DFT results

Nb<sub>2</sub>CuSn (space group P4/mmm) / r²SCAN / energy above hull: 67 meV/atom / cohesive energy: 5.09 eV/atom / states at Fermi level: 0.42 per eV per atom / unenhanced Sommerfeld coefficient: 3.92 mJ/(mol K²) / density: 8.91 g/cm³ / formation energy with spin-orbit coupling: -0.089 eV/atom
TbBe<sub>13</sub> (space group Fm-3c) / r²SCAN / energy above hull: 0.0 meV/atom / states at Fermi level: 0.18 per eV per atom / unenhanced Sommerfeld coefficient: 5.7 mJ/(mol K²) / density: 3.46 g/cm³; vs measured: density = 3.404 g/cm³ (X-ray density)
FeRhSi (space group P4/nmm) / r²SCAN / energy above hull: 22 meV/atom / cohesive energy: 5.50 eV/atom / states at Fermi level: 0.26 per eV per atom / unenhanced Sommerfeld coefficient: 1.83 mJ/(mol K²) / density: 8.17 g/cm³
Hf<sub>5</sub>AgSn<sub>3</sub> (space group P6<sub>3</sub>/mcm) / r²SCAN / energy above hull: 28 meV/atom / cohesive energy: 5.30 eV/atom / states at Fermi level: 0.62 per eV per atom / unenhanced Sommerfeld coefficient: 13.05 mJ/(mol K²) / density: 11.91 g/cm³ / formation energy with spin-orbit coupling: -0.359 eV/atom
YHfCo<sub>2</sub> (space group P4/mmm) / r²SCAN / energy above hull: 11 meV/atom / cohesive energy: 5.24 eV/atom / states at Fermi level: 0.42 per eV per atom / unenhanced Sommerfeld coefficient: 3.92 mJ/(mol K²) / density: 9.17 g/cm³ / formation energy with spin-orbit coupling: -0.261 eV/atom
BaMgPt<sub>2</sub>Sn (space group I-4m2) / r²SCAN / energy above hull: 95 meV/atom / cohesive energy: 4.52 eV/atom / states at Fermi level: 0.50 per eV per atom / unenhanced Sommerfeld coefficient: 5.85 mJ/(mol K²) / density: 9.52 g/cm³ / formation energy with spin-orbit coupling: -0.815 eV/atom
TlNi<sub>2</sub>Se<sub>2</sub> (space group I4/mmm) / r²SCAN / energy above hull: 39 meV/atom / cohesive energy: 3.60 eV/atom / states at Fermi level: 0.51 per eV per atom / unenhanced Sommerfeld coefficient: 5.95 mJ/(mol K²) / density: 7.88 g/cm³ / formation energy with spin-orbit coupling: -0.286 eV/atom; vs measured: Sommerfeld coefficient = 40 mJ/(mol K²) (roughly, from the heat capacity, on a single crystal)
TiAuGa<sub>2</sub> (space group P4/mmm) / r²SCAN / energy above hull: 0.0 meV/atom / cohesive energy: 3.87 eV/atom / states at Fermi level: 0.46 per eV per atom / unenhanced Sommerfeld coefficient: 4.32 mJ/(mol K²) / density: 10.04 g/cm³ / formation energy with spin-orbit coupling: -0.438 eV/atom